{"compound": "Cr3Na3NiS8", "space_group": "R-3m", "method": "HSE", "theoretical minimum direct band gap [eV]": 0.92}
{"compound": "Ba3H5I", "space_group": "Cmcm", "method": "r²SCAN", "theoretical minimum direct band gap [eV]": 3.16}
{"compound": "Rb2Sc2NpS6", "space_group": "C2/m", "method": "r2SCAN+rVV10", "theoretical minimum direct band gap [eV]": 1.46, "theoretical energy gap including spin-orbit interaction [eV]": 1.28}
{"compound": "LaLiO3Sr", "space_group": "Pnma", "method": "r²SCAN", "theoretical minimum direct band gap [eV]": 3.86}
{"compound": "C4H5CdClN2O3", "space_group": "P2_1/c", "method": "HSE", "theoretical minimum direct band gap [eV]": 5.35, "theoretical energy gap including spin-orbit interaction [eV]": 5.35}
{"compound": "FO4SV", "space_group": "P-1", "method": "HSE", "theoretical minimum direct band gap [eV]": 3.06}
{"compound": "LuO6Ra2Ru", "space_group": "Fm-3m", "method": "r²SCAN", "theoretical minimum direct band gap [eV]": 1.03, "theoretical energy gap including spin-orbit interaction [eV]": 0.95}
{"compound": "BaO6SnTi2", "space_group": "R3m", "method": "r2SCANh", "theoretical minimum direct band gap [eV]": 2.72, "theoretical energy gap including spin-orbit interaction [eV]": 2.54, "D_calc [g/cm3]": 5.82, "formation energy ΔEcp relative to the most competing phases [meV per atom]": 89}
{"compound": "Ba2O6PbZr", "space_group": "Fm-3m", "method": "r²SCAN", "theoretical minimum direct band gap [eV]": 2.83, "theoretical energy gap including spin-orbit interaction [eV]": 2.81}
{"compound": "In4(P2S6)3", "space_group": "P21/c", "method": "HSE", "theoretical minimum direct band gap [eV]": 2.62}
{"compound": "AlGaO3", "space_group": "Pna2_1", "method": "HSE", "theoretical minimum direct band gap [eV]": 5.45, "measured": "AlGaO3 (alloy, R-3c): band gap 6.45 eV (film, XPS energy-loss onset)"}
{"compound": "K2NpS4Sc", "space_group": "P2/m", "method": "HSE", "theoretical minimum direct band gap [eV]": 1.26}
{"compound": "Ca2La3O14Sb3", "space_group": "R-3m", "method": "HSE", "theoretical minimum direct band gap [eV]": 4.29, "theoretical energy gap including spin-orbit interaction [eV]": 4.24, "theoretical min. direct gap (incl. SOC) [eV]": 4.24}
{"compound": "NiAs-type MgS", "space_group": "P63/mmc", "method": "HSE", "theoretical minimum direct band gap [eV]": 4.69, "D_calc [g/cm3]": 2.66, "formation energy ΔEcp relative to the most competing phases [meV per atom]": 28, "measured": "MgS (Fm-3m): density 2.68 g/cm³ (pycnometry)"}
{"compound": "CaFeO4Y", "space_group": "P4/nmm", "method": "r2SCAN+U", "theoretical minimum direct band gap [eV]": 2.73}
{"compound": "F2H2K2Mg", "space_group": "I4/mmm", "method": "HSE", "theoretical minimum direct band gap [eV]": 4.65, "theoretical energy gap including spin-orbit interaction [eV]": 4.64}